Calculated properties

InN (under uniaxial strain of +3.6% in the [11-20] direction) was studied in GGA-PBEsol, where its shear modulus (Hill average) equals 54.24 GPa, its Young's modulus (Hill average) equals 142.5 GPa, its energy relative to the unstrained cell equals 8.753 meV/atom, its uniaxial stress, positive in tension equals 5.221 GPa, its Poisson's ratio (Hill average) equals 0.313 and its longitudinal speed of sound in a polycrystal equals 5.390 km/s.
rock-salt LiCl (Fm-3m) (pressure: 5 GPa) was studied in GGA-PBEsol, where its shear modulus (Hill average) equals 34.29 GPa, its Young's modulus (Hill average) equals 85.45 GPa, its elastic constant C11 equals 108.9 GPa, its elastic constant C12 equals 29.73 GPa and its elastic constant C44 equals 31.16 GPa. Measurements on LiCl (Fm-3m) at ambient pressure find a C11 of 49.27 GPa (single crystal, 295 K), a C12 of 22.6 GPa (300 K) and a C44 of 24.95 GPa (single crystal, 295 K). Measurements on LiCl (NaCl structure, Fm-3m) at ambient pressure find a Young's modulus of 47.97 GPa (polycrystal, 298 K, Voigt-Reuss-Hill average of single-crystal constants, from single-crystal elastic constants). Measurements on LiCl (rock salt, Fm-3m) at ambient pressure find a shear modulus of 20.04 GPa (300 K, Hill average of single-crystal constants, ultrasonic pulse).
Within PET-OMAD-S (machine-learned potential), Sn3PbTe4 (Pm-3m) is found to have a shear modulus (Hill average) of 21.30 GPa, a Young's modulus (Hill average) of 54.69 GPa, a highest zone-centre vibration of the computed cell of 85.59 cm⁻¹, an energy of mixing from PbTe and SnTe in the Fm-3m structure of 4.108 meV/atom, a Poisson's ratio (Hill average) of 0.284 and a longitudinal speed of sound in a polycrystal of 3.165 km/s.
B3 BeS (under uniaxial strain of +1.5% in the [111] direction) was studied in GGA-PBEsol, where its shear modulus (Hill average) equals 65.45 GPa, its Young's modulus (Hill average) equals 159.3 GPa, its energy relative to the unstrained cell equals 1.732 meV/atom, its uniaxial stress, positive in tension equals 2.839 GPa and its Poisson's ratio (Hill average) equals 0.217.